Calculated properties

compound; symmetry; system; measured; functional; remark; highest zone-center phonon [cm-1]
BiTeF; P3m1, No. 156; ε_[11-20] = +1.6%, uniaxial; -; DFT (LDA); "doubtful: it relaxed to a cell whose proportions differ from the given one's by over 8%; without LO-TO splitting"; 191
PZT 75/25; P1, No. 1; -; -; DFT-r2SCAN; without LO-TO splitting; 800
InGa2N3; P3m1, No. 156; -; -; SevenNet-l3i5 (machine-learned potential); without LO-TO splitting; 643
Zr4Si2CN; P-3m1; -; -; DFT-PBEsol; without LO-TO splitting; 575
MgLa2SnO6; R-3; +1.6% uniaxial strain along [0001]; unstrained MgLa2SnO6 (P21/c): highest zone-centre phonon = 668.6 cm⁻¹ (powder, Raman); HISS; without LO-TO splitting; 717
Li2GeSe3; Imm2, No. 44; (001) in-plane biaxial strain of -1%; -; PET-MAD-S 1.6+D3(BJ) (machine-learned potential); without LO-TO splitting; 391
Cr2PtB2; Immm, No. 71; -; -; DFT-PBEsol; "not the ground state; doubtful; without LO-TO splitting"; 934
AgInF5; Immm; -; -; DFT-r2SCAN; "has imaginary modes; without LO-TO splitting"; 607
Ag2H6N2IBr; Pm, No. 6; -; -; r2SCAN+D4; without LO-TO splitting; 3510
TlAlNAs; R3m, No. 160; -; -; DFT-r2SCAN; without LO-TO splitting; 816
Ga3BP3Sb; P3m1, No. 156; -; -; DFT-r2SCAN; without LO-TO splitting; 572
HfCo2Ag; P4/mmm, No. 123; keeping the HfCo2Cu lattice; -; PET-OMat-S (machine-learned potential); without LO-TO splitting; 274
niobium arsenide; I41md, No. 109; -; highest zone-centre phonon = 275 cm⁻¹ (body-centred tetragonal, non-centrosymmetric (C4v), single crystal, 300 K, Raman spectroscopy); DFT-r2SCAN; without LO-TO splitting; 268
copper(I) sulfate; C2/c, No. 15; -; -; DFT-r2SCAN; without LO-TO splitting; 1125
AgAlGeS4; I-4, No. 82; -; -; DFT-r2SCAN; without LO-TO splitting; 431
TeSe2; P-3m1; -; -; r2SCAN+rVV10; "has imaginary modes; without LO-TO splitting"; 218
ZrTi2AgN; P4/mmm, No. 123; ε_[110] = -1%, uniaxial; -; DFT-PBEsol; without LO-TO splitting; 645
AlTi4Mo5; P4/mmm, No. 123; -; -; PET-OMAD-S (machine-learned potential); without LO-TO splitting; 353
MgNbVO2F8; Cm, No. 8; ε_[100] = +3.6%, uniaxial; -; HSE06+D3(BJ); without LO-TO splitting; 1177
RbCsTe; P4/nmm; -; -; SevenNet-0 (machine-learned potential); without LO-TO splitting; 71
Ca2NF; Fd-3m; -; -; DFT-r2SCAN; without LO-TO splitting; 541
ScZr4Mg; Cmmm; -; -; DFT-HSE06; without LO-TO splitting; 248
MgLiVO4; Cmcm; at 10 GPa; -; DFT-HSE06; without LO-TO splitting; 978
chalcopyrite ZnGeP2; I-42d; -; highest zone-centre phonon = 399 cm⁻¹ (optical phonon spectroscopy); HSEsol; without LO-TO splitting; 411
Zr6CrSb2; P-62m, No. 189; -; -; PET-OMat-S (machine-learned potential); without LO-TO splitting; 221
Sr2Mn2SnO8; C2/m, No. 12; -; -; r2SCAN+U; without LO-TO splitting; 662
CsZnAlF6; P312, No. 149; -; -; DFT-PBEsol; without LO-TO splitting; 570
SnO; Pca21; -; -; r2SCAN+rVV10; without LO-TO splitting; 534
tellurium disulfide; C2, No. 5; -; -; rVV10; "doubtful: it relaxed to a cell whose proportions differ from the given one's by over 8%; without LO-TO splitting"; 359
antiperovskite La3AlC; -; -; -; PET-OMat-S (machine-learned potential); without LO-TO splitting; 129
MgCrO3; P-1; -; -; r2SCAN+U; without LO-TO splitting; 702
Nb7Cu; I4/mmm, No. 139; -; -; GFN1-xTB (tight binding); without LO-TO splitting; 169